Simulation summary

Cs3TeO4F (space group P-43m) | HLE16 | theoretical smallest valence-to-conduction band gap at the same k-point 3.863 eV
YHBrI (space group P-3m1), sheet, 2 layers | DFT-LDA | theoretical smallest valence-to-conduction band gap at the same k-point 3.292 eV
ZnBa2S3 (space group No. 62), +1.6% equibiaxial strain in (001) | HSE06 hybrid DFT | theoretical smallest valence-to-conduction band gap at the same k-point 2.910 eV | hole eff. mass (directional harmonic avg.) 0.783 m0 | strain energy per atom 3.424 meV per atom | avg. in-plane stress (+ = tension) 1.242 GPa; vs measured: unstrained ZnBa2S3 (Pnma): band gap 3.18 eV (powder, optical absorption spectrum)
ordered GaTe0.5S0.5 (space group No. 160) | sX-LDA | theoretical smallest valence-to-conduction band gap at the same k-point 1.098 eV | hole eff. mass (directional harmonic avg.) 0.462 m0
MgLu2TiO6 (space group P21/c), (010) surface, 11.1 Å film | HSE06 hybrid DFT | theoretical smallest valence-to-conduction band gap at the same k-point 4.865 eV
Li2KF3 (space group No. 71), +1.6% (010) biaxial strain, out-of-plane dimension fixed | HSE06 hybrid DFT | theoretical smallest valence-to-conduction band gap at the same k-point 9.156 eV | strain energy per atom 1.999 meV per atom | avg. in-plane stress (+ = tension) 1.648 GPa
Au2RbPSe4 (space group No. 23), (010) slab, 12.0 Å thick | HSE06 hybrid DFT | theoretical smallest valence-to-conduction band gap at the same k-point 2.684 eV
InGaB4As6 (space group Cm) | PBE0 | theoretical smallest valence-to-conduction band gap at the same k-point 1.817 eV
ZnLiRbS2 (space group No. 119) | SCAN0 | theoretical smallest valence-to-conduction band gap at the same k-point 4.735 eV
SrH2S2, isolated sheet, 180°-twisted bilayer, H-on-S stacking | HSE12s | theoretical smallest valence-to-conduction band gap at the same k-point 4.871 eV
Sn3Hf2S2Se8 (space group No. 156), +4.5% equibiaxial strain in (0001) | r²SCAN+D3(BJ) | theoretical smallest valence-to-conduction band gap at the same k-point 0.974 eV
ordered Cd0.25Zn0.75S (space group No. 215) | PBEsol+D3(BJ) | theoretical smallest valence-to-conduction band gap at the same k-point 1.824 eV; vs measured: Cd0.25Zn0.75S (alloy, P63mc): band gap 3.2 eV (film, optical absorption)
ordered MoS1.5Se0.5 (space group No. 6) | HSE06+D3(BJ) | theoretical smallest valence-to-conduction band gap at the same k-point 2.047 eV
AlPS4 (space group No. 82), -1% equibiaxial strain in (001) | HSE06 hybrid DFT | theoretical smallest valence-to-conduction band gap at the same k-point 3.848 eV
C6H16I2N2Pd (space group No. 15) | r²SCAN-L | theoretical smallest valence-to-conduction band gap at the same k-point 1.765 eV
ZnSnF6 (space group R-3), +3% biaxial strain in the (0001) plane, other dimensions held | DD-RSH-CAM | theoretical smallest valence-to-conduction band gap at the same k-point 10.80 eV
ordered In0.125Ga0.875Sb (space group No. 160) | HSE12s | theoretical smallest valence-to-conduction band gap at the same k-point 0.544 eV
PbSnGe4Si10 (space group No. 38), +0.75% equibiaxial strain in (010) | GGA-PBEsol | theoretical smallest valence-to-conduction band gap at the same k-point 0.259 eV
SiC (space group P3m1), +2% biaxial strain in the (11-20) plane, other dimensions held | r²SCAN50 | theoretical smallest valence-to-conduction band gap at the same k-point 6.500 eV; vs measured: unstrained SiC (cubic, F-43m): smallest direct gap 6.0 eV (300 K)
RuAsSe (space group P21), +2% biaxial strain in the (001) plane | B3LYP | theoretical smallest valence-to-conduction band gap at the same k-point 2.316 eV
ordered MgS0.25Te0.75 (space group No. 160) | HSE06 hybrid DFT | theoretical smallest valence-to-conduction band gap at the same k-point 2.663 eV
HfZn4GeO8 (space group No. 12) | HSE06 hybrid DFT | theoretical smallest valence-to-conduction band gap at the same k-point 3.572 eV
YInSc2Ga2N6 (space group Cm) | RS-DDH | theoretical smallest valence-to-conduction band gap at the same k-point 2.767 eV
ordered CaSe0.8Te0.2 (space group No. 87) | GW (G₀W₀@r²SCAN) | theoretical smallest valence-to-conduction band gap at the same k-point 4.230 eV